Computed values

Formula  Space group  Case  Theory  Remark  Result  observed
Ne  #229  -  PBEsol+D3(BJ)  -  conduction-band effective mass 0.80 m₀  Ne (solid, Fm-3m): electron mass 0.5 m_e (from Wannier series of CH3I impurity, impurity exciton spectra)
CaLaRh4Sn2  #187  -  r2SCAN  -  L* (CIELAB colour) 78; colour parameter a* 0.00; CIE 1976 b* coordinate 3; C* value in CIELAB color space 3  -
Rb2BePo2  #72  -  HSE06  -  calculated energy gap 2.30 eV  -
BaBiSbO6  #163  antimony vacancy (V_Sb), Δμ from equilibrium with the host's decomposition products  r²SCAN with HSE06 band edges  -  formation energy with the Fermi level at midgap 3.41 eV  -
CsRaPSe4  #11  -  r²SCAN+rVV10  -  electric field gradient (EFG) Vzz at cesium nuclei -6.50 ×10²¹ V/m²; EFG asymmetry (Cs) 0.23; unsigned quadrupole coupling constant (QCC) of Cs 0.539 MHz; highest NQR transition frequency for Cs 0.115 MHz; electric field gradient (EFG) Vzz at radium nuclei -12.7 ×10²¹ V/m²; EFG asymmetry (Ra) 0.24  -
KYGe2Br8  #2  -  HSE06  -  calculated direct band gap 3.80 eV; calculated SOC-corrected band gap 3.77 eV  -
Y5Al  #123  -  r2SCAN  -  theoretical density 4.31 g/cm³  -
bixbyite Sc2O3  -  aluminum replacing scandium next to nitrogen replacing oxygen (Al_Sc–N_O)  HSE06  shallow levels aren't counted  min. stable charge state -1 e  -
In  I4/mmm  +2% uniaxial strain along [001]  HSE12  -  calculated energy gap 0.00 eV  unstrained In (I4/mmm): band gap 0 eV (a metal, no gap)
scheelite-type BaMoO4  -  -  HSE06  -  theoretical density 4.887 g/cm³; average nearest-neighbor distance ⟨dNN⟩ 1.928 Å; lattice parameter a 5.623 Å; length of lattice vector c 12.78 Å; average distance from Mo to its 4 nearest neighbors 1.762 Å  density 4.975 g/cm³ (298 K), a = 5.581, c = 12.819 Å (tetragonal, ball-milled 30 min at 850 rpm, 27 nm crystallites, powder XRD)
NiRh9Pt2  #123  -  r²SCAN + spin-orbit coupling  -  spin magnetisation 0.25 T  -
Ba2SrOsO6  #87  -  r2SCAN  -  average Bader charge of Ba 1.59 e; average Bader charge of Sr 1.58 e; average Bader charge of Os 2.57 e; average Bader charge of O -1.22 e  -